r²SCAN+D4 predicts that GaGe2Te [P-3m1] has an electron DOS mass of 0.57 m_e, a minimum energy separation to the next conduction band for states near the CBM of 0.16 eV, an electron effective mass in the lightest direction of 0.17 m_e, an effective electron mass mn* in the direction of largest mass of 0.24 m_e, a vertical energy gap from the conduction band edge to the next band up of 0.69 eV and a m*_DOS,h of 0.40 m_e. DFT-PBEsol predicts that wurtzite AlN (at 15 GPa) has a calculated bandgap energy of 4.65 eV. In the lab, AlN (adamantine, P63mc) at ambient pressure shows a band gap of 6.2 eV (300 K). DFT-r2SCAN predicts that PtHgCd [Pmmm] has a net spin moment of 0.00 Bohr magnetons per atom. r²SCANh predicts that Zn2Si2AsP3 [C2] has a calculated smallest direct band-gap energy Eg,dir of 1.96 eV, a ρ_calc of 3.78 g cm⁻³ and a decomposition energy (negative if stable) of 4 meV per atom. DFT-r2SCAN gives KPO2F2 [Pnma] a net spin moment of 0.00 Bohr magnetons per atom. Stillinger-Weber (force field) predicts that zinc-blende ZnSe [F-43m] (at 0.5 GPa) has a mean atomic volume of 22.6 Å^3/atom. As measured, ZnSe (F-43m) at ambient pressure has a volume of 22.55 Å³/atom (diffraction). DFT-r2SCAN predicts that beta-AlLi5O4 has a mean atomic volume of 9.2 Å^3/atom. In experiments on AlLi5O4 (Pmmn), the volume is 9.35 Å³/atom (diffraction). DFT-PBEsol gives AlB2N3 [I-4m2] (remark: without LO-TO splitting) a highest-frequency Γ mode without LO–TO splitting of 1105 cm-1. PET-OMat-S (machine-learned potential) gives Zn2STe [P-4m2] (+1.2% biaxial strain in the (001) plane) a mean atomic volume of 25.0 Å^3/atom. r²SCAN+rVV10 gives AlIn3Se6 [Pm] a mean atomic volume of 26.4 Å^3/atom. r²SCAN+rVV10 predicts that HgO [R-3] has a ρ_calc of 9.61 g cm⁻³, a decomposition energy (negative if stable) of 76 meV per atom and an atomisation energy per atom of 2.17 eV/atom. Experimentally, HgO (Pnma) has a density of 11.14 g/cm³ (293 K, red form) and a cohesive energy of 400 kJ/mol (heats of formation). G0W0@r²SCAN predicts that BeCs4Sb2 [R-3m] has a minimum direct G0W0 band gap (r2SCAN starting point) of 2.40 eV and a difference between the direct and fundamental band gaps (G0W0 from r2SCAN) of 0.18 eV.